r2SCAN meta-GGA gives Ag₆Au₅Sn [Immm, #71] a mean interband ε2 from 800 to 2500 nm of 37.

r2SCAN meta-GGA gives a VIr₃(100) slab [Pm3̄m, #221] (top layer VIr, then 2 Ir) a work function of 5.15 eV.

r2SCAN meta-GGA predicts that In3Sn2 [R-3m] has a permittivity at 633 nm (ε1) of -42 and a permittivity at 633 nm (ε2) of 21.

r2SCAN+U predicts that MgCrBO₄ [Pnma, #62] (for T = 600 K) has a cubic forces at classical thermal displacements percent of harmonic of 17, a four phonon percent of heat carrying phonons scattering of 5 and a tunnelling percent of conductivity of 7.

r2SCAN+rVV10 gives Cu₂O(111) covered by CsICl₂(011̄2) a work of separation of 0.618 J/m², a shortest distance across of 2.14 Å and an interface dipole of -0.208 eV.

r2SCAN meta-GGA gives Sc₄Bi₂AsTe [Cmmm, #65] a mean distance from As to its 6 nearest neighbours of 2.784 Å.

HSE06 hybrid DFT predicts that ordered SrI₁.₅Br₀.₅ [C2/m, #12] has a calculated least direct gap of 4.86 eV, a calculated band gap with spin-orbit coupling of 4.56 eV and a calculated least direct gap with spin-orbit coupling of 4.58 eV.

r2SCAN meta-GGA gives YMnGa₄ [Cmcm, #63] a field gradient Vzz (Y) of -1.91 ×10²¹ V/m², a field gradient's asymmetry (Y) of 0.46, a field gradient Vzz (Mn) of -3.21 ×10²¹ V/m², a field gradient's asymmetry (Mn) of 0.24, a quadrupole coupling size (Mn) of 25.7 MHz and a highest NQR line (Mn) of 7.61 MHz.

r2SCAN meta-GGA predicts that GaZr2(PO4)3 [R-3c] has an electron density of states mass of 12 m_e, an effective density of conduction states at 300 K of 1e+21 per cm³, a distance to the next conduction band of 0.00 eV, a hole mass of 5.8 m_e, a hole density of states mass of 6.6 m_e and an effective density of valence states at 300 K of 4.3e+20 per cm³.

HSE06 + SOC predicts that free carriers (electrons) in calcium ferrite-type SrSc₂O₄ has a Seebeck coefficient at 900 K (doping 1e+18 per cm³) of -624 μV/K, a Seebeck coefficient at 900 K (doping 1e+19 per cm³) of -426 μV/K, a Seebeck coefficient at 900 K (doping 1e+20 per cm³) of -234 μV/K and a Seebeck coefficient at 900 K (doping 1e+21 per cm³) of -80 μV/K.

HSE06 hybrid DFT predicts that In₂V₂O₇ [Cm, #8] has a calculated least direct gap of 2.48 eV.

GGA-PBEsol predicts that Cu₂ZnSnS₄ [I4̄, #82] (+2.4% equibiaxial strain in (001)) has a volume of 19.7 Å³ per atom. As measured, unstrained Cu2ZnSnS4 (I-4) has a volume of 20.02 Å³/atom (293 K, diffraction).

GGA-PBEsol gives B₄PAs₂Sb [Pmm2, #25] (-0.5% equibiaxial strain in (100)) a lowest optical phonon at the zone centre (negative if imaginary) of 119.8 cm⁻¹, a mean lattice thermal conductivity at 300 K of 213.2 W/(m K) and a mean lattice thermal conductivity at 300 K with a single isotope of each element of 246.8 W/(m K).

r2SCAN meta-GGA predicts that MgMnCu₄Zn₂ [P4/mmm, #123] has an energy of formation of -0.08 eV per atom.

r2SCAN+U+rVV10 predicts that MnInBr₂Cl [P2₁/m, #11] has a field gradient Vzz (Mn) of 0.85 ×10²¹ V/m², a field gradient's asymmetry (Mn) of 0.53, a quadrupole coupling size (Mn) of 6.80 MHz, a highest NQR line (Mn) of 1.95 MHz, a field gradient Vzz (In) of -3.21 ×10²¹ V/m² and a field gradient's asymmetry (In) of 0.30.

r2SCAN meta-GGA predicts that CdZnAsCl [Pna21] has an energy of formation of -0.61 eV per atom.

r2SCAN+rVV10 predicts that La₆GeSe₃S₂ [C2/m, #12] has a colour CIELAB (L*) of 56, a colour CIELAB (a*) of 2, a colour CIELAB (b*) of 3 and a colour CIELAB (C*) of 4.

HSE06 hybrid DFT gives a-Mg₀.₄₂Al₀.₃₃Si₀.₂₅O₁.₄₂ (remark: a learned potential made the glass) a calculated gap with tail states of 5.028 eV.

r2SCAN meta-GGA predicts that SrMg₃Ge₂ [C2/m, #12] has a mean Bader basin volume (Sr) of 21.0 Å³, a mean Bader basin volume (Mg) of 8.2 Å³ and a mean Bader basin volume (Ge) of 46.9 Å³.

DD-RSH-CAM gives half-Heusler TaPtGa (under uniaxial strain of -1% in the [110] direction) a calculated smallest direct gap of 1.033 eV.

r2SCAN meta-GGA predicts that ScRuIn₂ [Cmcm, #63] has a reflectance (450 nm) of 53 %, a reflectance (550 nm) of 53 %, a reflectance (633 nm) of 52 % and a reflectance (650 nm) of 52 %.

GGA-PBEsol gives K₂MgBrClI₂ [Immm, #71] a static permittivity of 9.1.

r2SCAN meta-GGA gives La₃ScSn₂ [Immm, #71] a mean interband ε2 from 800 to 2500 nm of 23.

GGA-PBEsol gives Ti5Co3 [P4/mmm] (at 3 GPa) a calculated band gap of 0.00 eV.